Computed values

We ran r2SCAN+U on monoclinic K2CuSi4O10 in P21/m, No. 11 and found that its mean atomic spin moment of copper including its induced spin density is 1 μ_B.

We ran r2SCAN on Sr2Rh5Ge4 in Fmmm and found that its elastic tensor component C44 is 47.6 GPa, its elastic tensor component C55 is 75.7 GPa and its elastic tensor component C66 is 46.7 GPa.

We ran r2SCAN on monoclinic Au5Zn2Al2 intermetallic in C2/m, No. 12 and found that its electric field gradient Vzz at Zn is 1.29 ×10²¹ V/m², its quadrupole asymmetry parameter for zinc is 0.75, its magnitude of CQ(Zn) is 3.81 MHz, its highest-frequency Zn NQR line is 1.05 MHz, its electric field gradient Vzz at Al is 0.63 ×10²¹ V/m² and its quadrupole asymmetry parameter for aluminum is 0.13.

When orthorhombic francium palladium fluoride (FrPd2F5) in Imma, No. 74 is calculated with r2SCAN, the effective mass of electrons is 4.60 m_0.

When cubic Tl3TeF in Pm-3m, No. 221 is calculated with r2SCAN+rVV10 shifted to the HSE06 gap, the direct-transition absorption coefficient α(589 nm) is 53 per μm and the ideal solar conversion efficiency of a 0.5 micron thick PV cell without phonon-assisted absorption is 5.1 %.

We ran r2SCAN on monoclinic La2Rh2In3 intermetallic in C2/m, No. 12 and found that its electric field gradient Vzz at La is -7.52 ×10²¹ V/m², its quadrupole asymmetry parameter for lanthanum is 0.81, its magnitude of CQ(La) is 37.5 MHz, its highest-frequency La NQR line is 7.47 MHz, its electric field gradient Vzz at Rh is 11.6 ×10²¹ V/m² and its quadrupole asymmetry parameter for rhodium is 0.03.

When F-43m AlAs(100) on Pnma LaYO3(100) is calculated with r2SCAN+rVV10 with HSE06 band edges, the Ev(AlAs) - Ev(LaYO3) is 3.00 eV and the Ec(AlAs) - Ec(LaYO3) is -1.38 eV.

We ran HSE06+D3 on monoclinic MgGe4S2 in P2/m, No. 10 and found that its calculated direct gap Eg^dir is 0.87 eV, its density is 4.03 g/cm^3 and its energy relative to competing phases is 124 meV atom⁻¹.

We ran r2SCAN+U on tetragonal VO(H2PO4)2 in P4/ncc, No. 130 and found that its bulk modulus K is 49 GPa.

We ran r2SCAN+rVV10 on triclinic C6H12Cl2HgN4Te3 in P-1, No. 2 and found that its cell volume per atom is 13.8 Å³ per atom.

We ran EV93 on CdI2-type hafnium diselenide and found that its calculated band gap Eg is 0.73 eV. When HfSe2 (P-3m1) is measured, the band gap is 1.1 eV.

When tetragonal Be(OH)2 (beryllium hydroxide) in P41212, No. 92 is calculated with r2SCAN, the formation energy is -1.81 eV atom⁻¹. Experiment gives Be(OH)2 (P212121) a formation enthalpy of -907.1 kJ/mol, or -1.88 eV/atom (298.15 K).

When orthorhombic beryllium cadmium oxide (BeCd2O3) in Imm2, No. 44 is calculated with HSE06, the wavenumber of the lowest-lying optical phonon at the Brillouin zone centre (negative if imaginary) is -45.38 cm-1.

We ran r2SCAN on orthorhombic HfIr2Al3 intermetallic in Pmc21, No. 26 and found that its mean ε2 over 800–2500 nm (interband only, no Drude term) is 23.

When tetragonal ScHfRh intermetallic in P4/nmm, No. 129 is calculated with r2SCAN, the magnetisation μ0M is 0.14 T and the DOS spin polarization at EF is 27 %.

When SnO2(110) (P42/mnm) on an AgCd2GaS4(100) (Pmn21) substrate is calculated with r2SCAN+rVV10 with HSE06 band edges, the Ev(SnO2) - Ev(AgCd2GaS4) is -2.06 eV and the Ec(SnO2) - Ec(AgCd2GaS4) is -1.43 eV.

We ran r2SCAN on orthorhombic barium lanthanum oxide (BaLa2O4) in Cmcm, No. 63 (at T = 300 K) and found that its wavenumber below which vibrational modes carry 50% of the heat current is 61 cm-1 and its wavenumber below which vibrational modes carry 90% of the heat current is 156 cm-1.

When B2 nickel titanium is calculated with r2SCAN, the formation energy is -0.33 eV atom⁻¹. In the lab, TiNi (Pm-3m) shows a formation enthalpy of -62.19 kJ/mol (solution calorimetry in liquid Al).

When tetragonal HfSi3C4 in P-4m2, No. 115 is calculated with PBEsol, the wavenumber of the lowest-lying optical phonon at the Brillouin zone centre (negative if imaginary) is 117.4 cm-1.

When cubic lutetium nickel silicide (Lu3Ni6Si2) in Im-3m, No. 229 is calculated with r2SCAN, the cell volume per atom is 14.4 Å³ per atom.

When monoclinic Rb2SiSeS2 in C2/m, No. 12 is calculated with r2SCAN+rVV10, the formation energy is -1.27 eV atom⁻¹.

We ran r2SCAN+rVV10 on Al2Se3 in P3m1 (at 600 K) and found that its phononic part of the thermal conductivity for heat flow along the crystallographic a axis is 5.0 W/(m K), its lattice thermal conductivity along the b axis is 5.0 W/(m K) and its lattice part of the thermal conductivity along c is 0.84 W/(m K).

When orthorhombic scandium aluminum selenide (ScAlSe3) in Pnma, No. 62 (at T = 300 K) is calculated with r2SCAN+rVV10, the frequency at 50% cumulative lattice thermal conductivity for 100 nm grains is 61 cm-1 and the frequency at 90% cumulative lattice thermal conductivity for 100 nm grains is 123 cm-1.

When monoclinic NaGd(SO4)2 in P21/m, No. 11 is calculated with r2SCAN, the E above hull is 0.0 meV atom⁻¹, the cohesion energy is 5.03 eV atom⁻¹ and the density is 3.99 g/cm^3.

When AmP in Fm-3m is calculated with PBEsol, the cell volume per atom is 22.3 Å³ per atom. As measured, it has a volume of 23.29 Å³/atom (diffraction).

We ran r2SCAN on hexagonal hafnium chromium arsenide (Hf6CrAs2) in P-62m, No. 189 and found that its shortest Hf–Cr distance is 2.59 Å and its shortest Hf–As distance is 2.82 Å.

When Pbcn W2C(101) on C2/c Y2SiO5(10-1) is calculated with r2SCAN+rVV10 (remark: this method failed a lab check: work of separation), the W_sep is 2.17 J m-2.

When rhombohedral K3PO3S in R3c, No. 161 is calculated with r2SCAN, the effective mass of electrons is 0.47 m_0.

When triclinic ordered Hf0.875Zr0.125O2 in P1, No. 1 is calculated with r2SCAN, the calculated band gap Eg is 4.77 eV.

When orthorhombic CePd2Al intermetallic in Pnma, No. 62 is calculated with r2SCAN, the magnitude of CQ(Al) is 7.28 MHz and the highest-frequency Al NQR line is 2.18 MHz.

When a Cu-on-Si substitution in amorphous Si2N2O is calculated with HSE06 (remark: this method missed its lab check in oxides; a learned potential made the glass), the standard deviation over sites of the vertical charge transition level above the VBM, charge -1 to -2 is 0.48 eV and the standard deviation over sites of the vertical charge transition level above the VBM, charge -2 to -1 is 0.50 eV.

When monoclinic titanium rhodium silicide (Ti2RhSi2) in C2/m, No. 12 is calculated with r2SCAN, the formation energy is -0.88 eV atom⁻¹.